Computed values

Crystal, Space group, measured, Method, Result
gallium zirconium niobium oxide (GaZr2NbO8), I-42m, -, DFT-HSE06, calculated Eg^dir 4.55 eV
Cr(SeO3)F, P-1, -, DFT-HSE06, calculated Eg^dir 4.20 eV
AlAgPo2, I-42d, -, DFT-HSE06, calculated Eg^dir 0.59 eV
BiSb3Te6, R-3m, "BiSb3Te6 (alloy, R-3m): band gap = 0.17 eV (FTIR absorption edge)", GW (G0W0 from r2SCAN), calculated Eg^dir 0.56 eV; QP renormalization factor Z_VBM 0.75; quasiparticle renormalization factor Z at the CBM 0.76
WCs2Br4F2, I4/mmm, -, DFT-HSE06, calculated Eg^dir 1.79 eV; calculated band-gap energy (incl. SOC) 1.76 eV
C11H17NO5, P21, -, r2SCAN+rVV10, calculated Eg^dir 3.73 eV
bismuth aluminum bromide (Bi5Al3Br12), R-3c, -, DFT-HSE06, calculated Eg^dir 2.21 eV; calculated band-gap energy (incl. SOC) 1.83 eV; calculated minimum direct band gap with spin-orbit coupling 1.83 eV
zinc indium tin oxide (ZnIn2SnO6), R3, -, DFT-HSE06, calculated Eg^dir 3.07 eV; crystallographic density Dx 7.03 g/cm^3; decomposition energy ΔEd (compound minus competing phases) 45 meV/atom